tetragonal Mg9InSn2 (space group P4/mmm)
functional: DFT-PBEsol
electronic DOS in a window of about ±0.4 eV centered on the Fermi energy: 0.386 states/eV per atom
G_Hill: 20.21 GPa
E_Hill: 52.76 GPa
elastic stiffness coefficient c11: 74.41 GPa
elastic stiffness coefficient c12: 32.84 GPa
elastic stiffness coefficient c13: 28.60 GPa

orthorhombic MoWBC2 (space group Pmm2), SL with (m, n) = (2, 2)
functional: DFT-PBEsol
electronic DOS in a window of about ±0.4 eV centered on the Fermi energy: 0.437 states/eV per atom

hexagonal Ni3C (space group P6_322)
functional: DFT (LDA)
electronic DOS in a window of about ±0.4 eV centered on the Fermi energy: 0.699 states/eV per atom

cubic MnAuCuAl (space group F-43m)
functional: AM05
remark: doubtful
electronic DOS in a window of about ±0.4 eV centered on the Fermi energy: 0.337 states/eV per atom
spin polarization around the Fermi energy: -18.94 %

TiCu2Al3 (space group Pm), neutral Ti-on-Al antisite (site 1 of 3), 24-atom cell
functional: DFT-HSE06
electronic DOS in a window of about ±0.4 eV centered on the Fermi energy: 0.332 states/eV per atom

tetragonal Y2Ni4Ge3Si (space group P-4m2), neutral Ge-on-Ni antisite defect (site 1 of 3), 30 atoms/cell
functional: r²SCAN-L
electronic DOS in a window of about ±0.4 eV centered on the Fermi energy: 0.444 states/eV per atom

FePt2Ni8 (space group C2/m)
functional: DFT-HSE06
electronic DOS in a window of about ±0.4 eV centered on the Fermi energy: 0.363 states/eV per atom
spin polarization around the Fermi energy: -38.85 %
largest local spin magnetic moment μ_spin: 3.483 Bohr magnetons

trigonal La3NiAl5 (space group P31m), neutral Ni-on-Al antisite defect (9-fold site), 27 atoms/cell
functional: HLE17
electronic DOS in a window of about ±0.4 eV centered on the Fermi energy: 1.003 states/eV per atom

orthorhombic Ba3Ir4Ge16 (space group Fmmm), neutral Ge vacancy (site 1 of 4), 46 atoms/cell
functional: DFT-HSE06
electronic DOS in a window of about ±0.4 eV centered on the Fermi energy: 0.330 states/eV per atom

monoclinic VPd (space group P2/m)
functional: DFT-r2SCAN
remark: doubtful: the cells may differ in a second way, such as a distortion that only some of them made, so their differences needn't come from the stated change
electronic DOS in a window of about ±0.4 eV centered on the Fermi energy: 0.944 states/eV per atom
maximum zone-centre phonon frequency ω_max of the modelled cell: 256.8 cm-1

tetragonal Zr4PtSi (space group P4/mcc)
functional: DFT (LDA)
electronic DOS in a window of about ±0.4 eV centered on the Fermi energy: 1.046 states/eV per atom

monoclinic Pb5Si4C3 (space group Pm), 0.5 GPa
functional: mTASK
electronic DOS in a window of about ±0.4 eV centered on the Fermi energy: 0.207 states/eV per atom

orthorhombic CoAgPtNiAl4 (space group Pmmm), SL with (m, n) = (1, 1)
functional: DFT-HSE06
electronic DOS in a window of about ±0.4 eV centered on the Fermi energy: 0.223 states/eV per atom
spin polarization around the Fermi energy: -11.52 %
largest local spin magnetic moment μ_spin: 1.483 Bohr magnetons

tetragonal Ti2RhPtCu2Al2 (space group P-4m2), neutral Pt vacancy, 32 atoms/cell
functional: v2-sregTM
electronic DOS in a window of about ±0.4 eV centered on the Fermi energy: 0.616 states/eV per atom

Ti4SiC2S (space group P-6m2), B substituting for C, 1 in 8
functional: OFR2
electronic DOS in a window of about ±0.4 eV centered on the Fermi energy: 0.363 states/eV per atom

tetragonal NdPt2Ge2 (space group I4/mmm)
functional: DFT-r2SCAN
remark: doubtful: the cell isn't fully relaxed
electronic DOS in a window of about ±0.4 eV centered on the Fermi energy: 1.037 states/eV per atom
spin polarization around the Fermi energy: 41.48 %
largest local spin magnetic moment μ_spin: 2.899 Bohr magnetons

orthorhombic Ta2NbWSe8 (space group Pmm2), N-for-Se substitution (next to 1 Ta and 2 W), sublattice concentration 1/16
functional: rev-vdW-DF2
electronic DOS in a window of about ±0.4 eV centered on the Fermi energy: 0.554 states/eV per atom

Ta2Pt3 (space group Fmmm)
functional: r²SCAN+SOC
electronic DOS in a window of about ±0.4 eV centered on the Fermi energy: 0.550 states/eV per atom

NbSi4C5 (space group I-4m2), neutral Si vacancy (site 2 of 2), 50-atom cell
functional: r²SCAN+D3(BJ)-ATM
electronic DOS in a window of about ±0.4 eV centered on the Fermi energy: 0.222 states/eV per atom

orthorhombic LaYIr2As2 (space group Imm2), SL with (m, n) = (1, 1)
functional: SCAN
electronic DOS in a window of about ±0.4 eV centered on the Fermi energy: 0.546 states/eV per atom

triclinic ZrTa2AlC4 (space group P1)
functional: DFT-r2SCAN
electronic DOS in a window of about ±0.4 eV centered on the Fermi energy: 0.174 states/eV per atom

tetragonal Zr4AgGa (space group I422)
functional: DFT-HSE06
electronic DOS in a window of about ±0.4 eV centered on the Fermi energy: 0.752 states/eV per atom

orthorhombic HfRuSi (space group Pnma)
functional: BEEF-vdW
electronic DOS in a window of about ±0.4 eV centered on the Fermi energy: 0.489 states/eV per atom

TaNb3Ru4 (space group Imm2)
functional: DFT-PBEsol
electronic DOS in a window of about ±0.4 eV centered on the Fermi energy: 0.931 states/eV per atom
G_Hill: 52.72 GPa
E_Hill: 148.1 GPa
maximum zone-centre phonon frequency ω_max of the modelled cell: 240.2 cm-1
alloy formation enthalpy from the Cmmm parent compounds TaRu and NbRu: 0.071 meV atom⁻¹
Poisson's ratio from the Hill-averaged bulk and shear moduli: 0.405

VMoP2 (space group Pmm2), 3 + 3 superlattice
functional: DFT-PBEsol
electronic DOS in a window of about ±0.4 eV centered on the Fermi energy: 0.490 states/eV per atom

MnAgZn (space group P4/nmm)
functional: vdW-DF2
electronic DOS in a window of about ±0.4 eV centered on the Fermi energy: 0.623 states/eV per atom

cubic Ta3Ru (space group Pm-3n), Mn-for-Ru substitution, sublattice concentration 1/8
functional: vdW-DF3-opt2
electronic DOS in a window of about ±0.4 eV centered on the Fermi energy: 0.680 states/eV per atom

trigonal Hf3Ta2S5Se5 (space group P3m1), I-for-S substitution (site 1 of 5), sublattice concentration 1/15
functional: DFT-r2SCAN
electronic DOS in a window of about ±0.4 eV centered on the Fermi energy: 0.308 states/eV per atom

monoclinic Mg2ZnAl (space group Pm)
functional: DFT-PBEsol
electronic DOS in a window of about ±0.4 eV centered on the Fermi energy: 0.350 states/eV per atom

monoclinic La2Cu2Ga (space group C2/m)
functional: DFT-r2SCAN
electronic DOS in a window of about ±0.4 eV centered on the Fermi energy: 0.804 states/eV per atom

rock-salt InAs (space group Fm-3m)
functional: vdW-DF-cx
electronic DOS in a window of about ±0.4 eV centered on the Fermi energy: 0.541 states/eV per atom
G_Hill: 27.87 GPa
E_Hill: 73.52 GPa
elastic stiffness coefficient c11: 148.4 GPa
elastic stiffness coefficient c12: 27.19 GPa
elastic stiffness coefficient c44: 15.58 GPa
lab value: InAs (F-43m): shear modulus 29.5 GPa (isotropic average of measured elastic constants), Young's modulus 74 GPa

Hf6N5 (space group C2/m), neutral H interstitial, 33-atom cell
functional: r²SCAN-L
electronic DOS in a window of about ±0.4 eV centered on the Fermi energy: 0.339 states/eV per atom